Computed values

| crystal | symmetry | case | measured | method | result |
|---|---|---|---|---|---|
| Sc2AlN3 | I4/mmm | - | - | PBEsol on HSE06 bands + SOC | isotropic average of the electron mobility at T = 300 K 432.4 cm²/(V s); μ_n (⊥ c, T = 300 K) 611.2 cm²/(V s); electron mobility along the c axis at 300 K 74.92 cm²/(V s); μ_h (300 K, directional average) 256.9 cm²/(V s); hole mobility in the ab plane at 300 K 297.8 cm²/(V s); hole mobility along the c axis at 300 K 175.3 cm²/(V s) |
| T2-MgAl2C2 | P-3m1 | +1.6% biaxial strain in the (11-20) plane | - | PBEsol on HSE06 bands + SOC | isotropic average of the electron mobility at T = 300 K 198.4 cm²/(V s); average in-plane electron mobility at 300 K (strain plane) 203.9 cm²/(V s); μ_e,⊥(300 K) along the strain-plane normal 187.4 cm²/(V s); μ_h (300 K, directional average) 50.54 cm²/(V s); average hole drift mobility in the plane of strain at 300 K 64.94 cm²/(V s); hole mobility μ_h normal to the plane of strain at 300 K 21.73 cm²/(V s) |
| trigonal Zr2N2S | P-3m1 | (0001) biaxial strain, ε = +1.5% | - | PBEsol on HSE06 bands + SOC | isotropic average of the electron mobility at T = 300 K 185.9 cm²/(V s); average in-plane electron mobility at 300 K (strain plane) 219.9 cm²/(V s); μ_e,⊥(300 K) along the strain-plane normal 117.9 cm²/(V s); μ_h (300 K, directional average) 185.8 cm²/(V s); average hole drift mobility in the plane of strain at 300 K 172.9 cm²/(V s); hole mobility μ_h normal to the plane of strain at 300 K 211.5 cm²/(V s) |
| YScGaN3 | P3m1 | -1.5% biaxial strain in the (0001) plane | - | PBEsol on HSE06 bands + SOC | isotropic average of the electron mobility at T = 300 K 346.3 cm²/(V s); average in-plane electron mobility at 300 K (strain plane) 349.9 cm²/(V s); μ_e,⊥(300 K) along the strain-plane normal 339.0 cm²/(V s); μ_h (300 K, directional average) 171.7 cm²/(V s); average hole drift mobility in the plane of strain at 300 K 81.32 cm²/(V s); hole mobility μ_h normal to the plane of strain at 300 K 352.5 cm²/(V s) |
| zinc-blende AlAs | - | (110) biaxial strain, ε = +0.75% | unstrained AlAs (cubic, F-43m): electron mobility 180 cm²/(V s) (300 K); unstrained AlAs (zincblende, F-43m): hole mobility 0.02 m²/(V s) (298 K) | PBEsol on HSE06 bands + SOC | isotropic average of the electron mobility at T = 300 K 434.3 cm²/(V s); average in-plane electron mobility at 300 K (strain plane) 458.4 cm²/(V s); μ_e,⊥(300 K) along the strain-plane normal 386.0 cm²/(V s); μ_h (300 K, directional average) 260.9 cm²/(V s); average hole drift mobility in the plane of strain at 300 K 150.3 cm²/(V s); hole mobility μ_h normal to the plane of strain at 300 K 482.0 cm²/(V s) |
| hexagonal ordered Mg0.5Zn0.5O | P-6m2 | -1% uniaxial strain parallel to [1-100] | - | PBEsol on HSE06 bands + SOC | isotropic average of the electron mobility at T = 300 K 214.7 cm²/(V s); longitudinal electron mobility (parallel to stress, 300 K) 225.3 cm²/(V s); average electron mobility perpendicular to the stress at 300 K 209.4 cm²/(V s) |
| trigonal BeZnS2 | P3m1 | +2% uniaxial strain parallel to [0001] | - | PBEsol on HSE06 bands + SOC | isotropic average of the electron mobility at T = 300 K 74.52 cm²/(V s); longitudinal electron mobility (parallel to stress, 300 K) 70.15 cm²/(V s); average electron mobility perpendicular to the stress at 300 K 76.71 cm²/(V s); μ_h (300 K, directional average) 49.62 cm²/(V s); hole mobility along the stress direction at 300 K 31.43 cm²/(V s); 300 K mobility of holes averaged over directions perpendicular to the stress 58.71 cm²/(V s) |
| wurtzite BeO | P63mc | (0001) biaxial strain, ε = -1.5% | - | PBEsol on HSE06 bands + SOC | isotropic average of the electron mobility at T = 300 K 433.6 cm²/(V s); average in-plane electron mobility at 300 K (strain plane) 422.3 cm²/(V s); μ_e,⊥(300 K) along the strain-plane normal 456.2 cm²/(V s) |
| rhombohedral ordered Ga0.5Al0.5N | R3m | - | Ga0.5Al0.5N (alloy, P63mc): electron mobility 74 cm²/(V s) (film, 4.4e+18 carriers per cm³, n-type, Si-In co-doped), electron mobility 33.6 cm²/(V s) (film, doped, 1.4e+18 carriers per cm³, 295 K, Hall mobility, van der Pauw Hall effect); Ga0.5Al0.5N (alloy, wurtzite, P63mc): hole mobility 2.7 cm²/(V s) (film, 2.2e+17 carriers per cm³, p-type, Mg-doped, on AlN/sapphire template) | PBEsol on HSE06 bands + SOC | isotropic average of the electron mobility at T = 300 K 1312 cm²/(V s); μ_n (⊥ c, T = 300 K) 1301 cm²/(V s); electron mobility along the c axis at 300 K 1332 cm²/(V s); μ_h (300 K, directional average) 60.94 cm²/(V s); hole mobility in the ab plane at 300 K 83.47 cm²/(V s); hole mobility along the c axis at 300 K 15.88 cm²/(V s) |
| zinc-blende ZnS | - | - | electron mobility 110 cm²/(V s) (295 K), hole mobility 10 cm²/(V s) (β, zincblende) | PBEsol on HSE06 bands + SOC | isotropic average of the electron mobility at T = 300 K 460.8 cm²/(V s); μ_h (300 K, directional average) 47.69 cm²/(V s) |
| trigonal SrAlSiH | P3m1 | (0001) biaxial strain, ε = -2.25% | - | PBEsol on HSE06 bands + SOC | isotropic average of the electron mobility at T = 300 K 142.6 cm²/(V s); average in-plane electron mobility at 300 K (strain plane) 194.7 cm²/(V s); μ_h (300 K, directional average) 181.3 cm²/(V s); average hole drift mobility in the plane of strain at 300 K 198.6 cm²/(V s); hole mobility μ_h normal to the plane of strain at 300 K 146.9 cm²/(V s) |
| cubic BN | F-43m | +3.6% uniaxial strain parallel to [001] | BN (cubic, F-43m): hole mobility 500 cm²/(V s) (5e+18 carriers per cm³, Hall mobility, p-type); BN (zincblende, F-43m): electron mobility 200 cm²/(V s) (n-type, highest achieved, donor density 6e16 cm-3) | PBEsol on HSE06 bands + SOC | isotropic average of the electron mobility at T = 300 K 981.7 cm²/(V s); longitudinal electron mobility (parallel to stress, 300 K) 1250 cm²/(V s); average electron mobility perpendicular to the stress at 300 K 847.8 cm²/(V s); μ_h (300 K, directional average) 427.5 cm²/(V s); hole mobility along the stress direction at 300 K 470.9 cm²/(V s); 300 K mobility of holes averaged over directions perpendicular to the stress 405.8 cm²/(V s) |
| cubic ZnSe | - | - | electron mobility 530 cm²/(V s) (300 K, undoped), hole mobility 28 cm²/(V s) (300 K, undoped) | PBEsol on HSE06 bands + SOC | isotropic average of the electron mobility at T = 300 K 795.8 cm²/(V s); μ_h (300 K, directional average) 76.77 cm²/(V s) |
| tetragonal TiSiC2 | P-4m2 | (110) biaxial strain, ε = -1% | - | PBEsol on HSE06 bands + SOC | isotropic average of the electron mobility at T = 300 K 56.87 cm²/(V s); average in-plane electron mobility at 300 K (strain plane) 47.26 cm²/(V s); μ_e,⊥(300 K) along the strain-plane normal 76.10 cm²/(V s); μ_h (300 K, directional average) 371.5 cm²/(V s); average hole drift mobility in the plane of strain at 300 K 351.3 cm²/(V s); hole mobility μ_h normal to the plane of strain at 300 K 412.0 cm²/(V s) |
| InAlN2 | P3m1 | -1.2% biaxial strain in the (10-10) plane | - | PBEsol on HSE06 bands + SOC | isotropic average of the electron mobility at T = 300 K 836.1 cm²/(V s); average in-plane electron mobility at 300 K (strain plane) 837.2 cm²/(V s); μ_e,⊥(300 K) along the strain-plane normal 833.9 cm²/(V s); μ_h (300 K, directional average) 53.79 cm²/(V s); average hole drift mobility in the plane of strain at 300 K 65.31 cm²/(V s); hole mobility μ_h normal to the plane of strain at 300 K 30.75 cm²/(V s) |
| rhombohedral ordered Sc0.5In0.5N | R-3m | (10-10) biaxial strain, ε = +1.2% | - | PBEsol on HSE06 bands + SOC | isotropic average of the electron mobility at T = 300 K 105.5 cm²/(V s); average in-plane electron mobility at 300 K (strain plane) 106.1 cm²/(V s); μ_e,⊥(300 K) along the strain-plane normal 104.2 cm²/(V s); μ_h (300 K, directional average) 168.5 cm²/(V s); average hole drift mobility in the plane of strain at 300 K 94.75 cm²/(V s); hole mobility μ_h normal to the plane of strain at 300 K 316.1 cm²/(V s) |